Computed values

- 3R-InSe, (0001)-plane biaxial strain: -1%: r2SCAN+D3(BJ) lowest optical phonon at the zone centre (negative if imaginary) 40.56 cm⁻¹, mean lattice thermal conductivity at 300 K 8.861 W/(m K), lattice thermal conductivity across the c axis at 300 K 12.51 W/(m K), lattice thermal conductivity along the c axis at 300 K 1.568 W/(m K), mean lattice thermal conductivity at 300 K with a single isotope of each element 9.055 W/(m K); vs measured: unstrained InSe (R3m): thermal conductivity = 0.76 W/(m K) (along c, 295 K, time-domain thermoreflectance); unstrained InSe (γ, R3m): thermal conductivity = 8.5 W/(m K) (in the basal plane)
- monoclinic HfY<sub>2</sub>N<sub>2</sub> (C2/m): HSE06+D3(BJ) density of states within about 0.4 eV of the Fermi level 0.434 states/eV per atom
- rock-salt NbC (Fm-3m): RPBE bulk modulus 290 GPa; vs measured: bulk modulus = 300 GPa (room-temperature experiment of Brown et al. 1966)
- tetragonal TiZn<sub>2</sub>O<sub>4</sub>: DFT-r2SCAN mean phonon frequency (Zn) 174 cm-1, mean phonon frequency (Ti) 291 cm-1, mean phonon frequency (O) 436 cm-1
- hexagonal Fe<sub>7</sub>C<sub>3</sub> (P6<sub>3</sub>mc): DFT-r2SCAN log moment slope with log volume 0.71, hydrostatic bulk modulus 245 GPa; vs measured: bulk modulus = 186 GPa (hexagonal, ferromagnetic, 300 K, powder XRD in diamond-anvil cell)
- monoclinic Eu<sub>3</sub>YP<sub>4</sub>O<sub>16</sub> (Cm): DFT-r2SCAN bulk modulus 132 GPa
- R3m GeTe(11-20)/Fddd Sc<sub>2</sub>S<sub>3</sub>(001): r2SCAN+rVV10 with HSE06 band edges valence offset (film less substrate) 1.40 eV
- V2RhAl2 (I4/mmm): DFT-r2SCAN states at the Fermi level per eV per atom of its element (V 3d) 0.83, states at the Fermi level per eV per atom of its element (Rh 4d) 0.36, states at the Fermi level per eV per atom of its element (Al 3p) 0.19
- monoclinic Sc<sub>5</sub>YN<sub>6</sub> (C2/m): DFT-r2SCAN highest phonon frequency 673 cm-1, highest longitudinal phonon frequency at gamma 647 cm-1, mean phonon frequency 360 cm-1, Debye temperature of the mean phonon frequency 691 K, widest phonon gap 0 cm-1, zero point energy 67.0 meV/atom
- monoclinic MnMgAs<sub>2</sub>O<sub>7</sub> (P2<sub>1</sub>/c): r2SCAN+U shifted to the HSE06 gap refractive index at long wavelengths 1.76, electronic permittivity 3.10, refractive index at 589 nm 1.78, birefringence at long wavelengths 0.027, birefringence at 589 nm 0.027, Abbe number 44
- trigonal Ce<sub>2</sub>N<sub>2</sub>S (P-3m1): DFT-r2SCAN calculated least direct gap 1.27 eV
- LiHF2 (R-3m): N12 bulk modulus 55 GPa
- Na4MgSi2Se6 (C2): DFT-r2SCAN bulk modulus 31 GPa
- CaAu(BF4)F6 (P3): DFT-HSE06 calculated least direct gap 4.52 eV
- rhombohedral CuSrBaGe (R3m): r2SCAN+rVV10 energy of formation -0.40 eV/atom
- monoclinic Mo<sub>5</sub>Nb (P2/m): HSE12s volume 15.7 Å³/atom